Simulation summary

| compound | symmetry | case | experimental value | method | remark | result |
|---|---|---|---|---|---|---|
| monoclinic Mg2Pd3O8 | C2/m, No. 12 | - | - | DFT (r2SCAN) | - | bulk modulus divided by modulus of rigidity 2.62; compressional wave velocity 6.08 km s⁻¹; transverse acoustic velocity 3.06 km s⁻¹; average elastic wave velocity vm 3.43 km s⁻¹; Debye temperature 455 K; amorphous limit of the lattice thermal conductivity 1.3 W/m-K |
| Ag2TeI8 | C2/m | - | - | r2SCAN+rVV10 | - | cell volume per atom 41 A^3/atom |
| monoclinic HfO2 | P21/c, No. 14 | Ba–La complex (BaHf–LaHf) | - | hybrid DFT (HSE06) | the host may rearrange around Ba_Hf–La_Hf(0); the host may rearrange around Ba_Hf–La_Hf(-1) | acceptor ionization energy (−1/0) 0.86 eV; (−1/0) defect level below the bottom of the conduction band 4.82 eV |
| monoclinic CsTcBr6 | C2/m, No. 12 | - | - | r2SCAN+rVV10 | - | heat of formation -0.8 eV/atom |
| La3FeSn | P4mm | - | - | DFT (r2SCAN) | - | tensile modulus 68.9 GPa; Poisson's ratio (μ) 0.27; theoretical density 6.79 g/cm^3; bulk modulus under hydrostatic loading 49.4 GPa; bulk modulus divided by modulus of rigidity 1.83 |
| orthorhombic Ca3MgAl | Cmcm, No. 63 | - | - | DFT (r2SCAN) | - | reflectance at a wavelength of 450 nm 47 %; reflectance at a wavelength of 550 nm 55 %; reflectance at a wavelength of 633 nm 65 %; reflectance at a wavelength of 650 nm 65 % |
| orthorhombic NaAuS | Ccce, No. 68 | - | - | DFT (r2SCAN) | - | me* (DOS) 0.69 m0; conduction-band effective DOS at 300 K 1.4e+19 cm^-3; energy separation to the next conduction band 0.13 eV; hole effective mass mh* 2.9 m0; valence-band density-of-states effective mass 4.6 m0; Nv at 300 K 2.5e+20 cm^-3 |
| Y3Rh4Ge13 | Pm-3n | - | - | DFT (r2SCAN) | - | Ge 4p electron count per atom (filled states) 2.6; centroid of the occupied Ge 4p PDOS (EF = 0) -3.56 eV |
| tetragonal SrFe2As2 | I4/mmm, No. 139 | - | highest zone-centre phonon 264 cm⁻¹ (tetragonal ThCr2Si2 type, 300 K, polarized Raman scattering) | DFT-PBEsol | without LO-TO splitting | highest optical phonon frequency at Γ 328 cm-1 |
| tetragonal MgCdSn2As4 | I-4, No. 82 | conduction electrons | - | r2SCAN with spin–orbit coupling | The undoped crystal's own electrons and holes change the coefficient by 10 μV/K or more up to 10¹⁸ per cm³ at 900 K, and the second set's often at heavier doping and lower temperature too. Those values hang on the gap, and on giving electrons and holes the same relaxation time. r2SCAN usually makes a gap too narrow. HSE06 gives these bands a gap of 0.80 eV | peak relaxation-time-normalized power factor at 300 K 0.84 ×10¹⁰ W/(m K² s); peak relaxation-time-normalized power factor at 600 K 2.3 ×10¹⁰ W/(m K² s); peak relaxation-time-normalized power factor at 900 K 6.3 ×10¹⁰ W/(m K² s) |
| InBr3 | R-3 | interstitial Cu, in the growth that favours it most | - | r2SCAN+rVV10 with HSE06 band edges | further charges may be stable | E_f(q = +3, EF = E_VBM) -2.20 eV; E_f(q = +2, EF = E_VBM) -2.60 eV; E_f(q = +1, EF = E_VBM) -1.69 eV; E_f(q = -1, EF = E_VBM) 5.24 eV |
| SrFeAuP | P4/nmm | - | - | DFT (r2SCAN) | - | Fe spin moment magnitude (with SOC) 2.51 μ_B |
| orthorhombic NaWSbO6 | Imma, No. 74 | - | - | r2SCAN shifted to the HSE06 gap | - | refractive index along the a axis at 589 nm 1.97; n (E ∥ b, λ = 589 nm) 2.08; refractive index nc at 589 nm 2.00 |
| rhombohedral Na6CuF12 | R-3, No. 148 | - | - | r2SCAN shifted to the HSE06 gap | - | long-wavelength index of refraction 1.50; ε∞ 2.25; index of refraction n for 589 nm light 1.55; birefringence Δn at long wavelengths 0.017; birefringence at 589 nm 0.017; Vd 14 |
| hexagonal NdUH2Br4 | P-6m2, No. 187 | - | - | r2SCAN+rVV10 shifted to the HSE06 gap | 4f levels left out | calculated energy difference ΔE (absorption onset minus band gap) 0.05 eV; direct absorption edge (α = 10 μm⁻¹) 3.22 eV; direct optical absorption coefficient α at λ = 589 nm 0.00 per μm; ideal solar cell efficiency for a 0.5 μm thick absorber with direct absorption only 16.0 % |
| BePH | C2/m | - | - | r2SCAN+rVV10 | - | heat of formation -0.2 eV/atom |
| monoclinic Sn4SbSe7 | Cm, No. 8 | - | - | r2SCAN+rVV10 | metallic, and in good metals electrons carry most of the heat | bulk modulus divided by modulus of rigidity 2.04; compressional wave velocity 3.09 km s⁻¹; transverse acoustic velocity 1.68 km s⁻¹; average elastic wave velocity vm 1.88 km s⁻¹; Debye temperature 186 K; amorphous limit of the lattice thermal conductivity 0.40 W/m-K |
| AgGeCl3 | R3c | - | - | r2SCAN+rVV10 shifted to the HSE06 gap | - | refractive index at 589 nm (E ⊥ c) 2.08; refractive index nc at 589 nm 2.02 |
| RuW2Te4 | P1 | - | - | r2SCAN+rVV10 | - | hole mass along an axis tilted 19° from [11−1] 0.53 m0; hole mass along an axis tilted 16° from [1−10] 1.2 m0; hole mass along an axis tilted 16° from [111] 2.0 m0 |
| orthorhombic VW2Ir3 | Pmmm, No. 47 | - | - | DFT (r2SCAN) | - | shear modulus 180 GPa; tensile modulus 458 GPa; Poisson's ratio (μ) 0.28; theoretical density 19 g/cm^3; bulk modulus under hydrostatic loading 339 GPa; elastic anisotropy (universal index) 0.85 |
| rhombohedral MgCN2 (01-12)/orthorhombic Ag2BaSnS4 (001) heterointerface | - | - | - | r2SCAN+rVV10 with HSE06 band edges | - | valence band offset (MgCN2 relative to Ag2BaSnS4) -1.00 eV; conduction band offset (MgCN2 relative to Ag2BaSnS4) 2.70 eV |
| rhombohedral SnPS3 | R-3, No. 148 | -2% uniaxial strain along [11-20] | - | rVV10 | - | lowest zone-centre optic mode frequency (negative when imaginary) 41.28 cm-1 |
| diamond-cubic Si | - | interstitial vanadium diffusion, charge state 0, unpaired electrons: 1 | - | hybrid DFT (HSE06) | If the spin changes on the way, to 5 unpaired electrons, the barrier in r2SCAN could be as low as 1.18 eV; In HSE06 the form with 5 unpaired electrons is 0.09 eV lower, and its own barrier is 1.00 eV; If the spin changes on the way, to 3 unpaired electrons, the barrier in r2SCAN could be as low as 1.38 eV; If the spin changes on the way, to 3 unpaired electrons, the barrier in HSE06 could be as low as 1.12 eV | migration energy barrier for 3D percolation 1.50 eV |
| monoclinic Pd8Al2Ge | C2/m, No. 12 | - | - | DFT (r2SCAN) | - | Al-site Vzz 0.51 ×10²¹ V/m²; Al-site field-gradient asymmetry parameter 0.45; magnitude of the Al quadrupole coupling constant 1.80 MHz; highest NQR transition frequency for Al 0.521 MHz; Ge-site Vzz -3.47 ×10²¹ V/m²; Ge-site field-gradient asymmetry parameter 0.40 |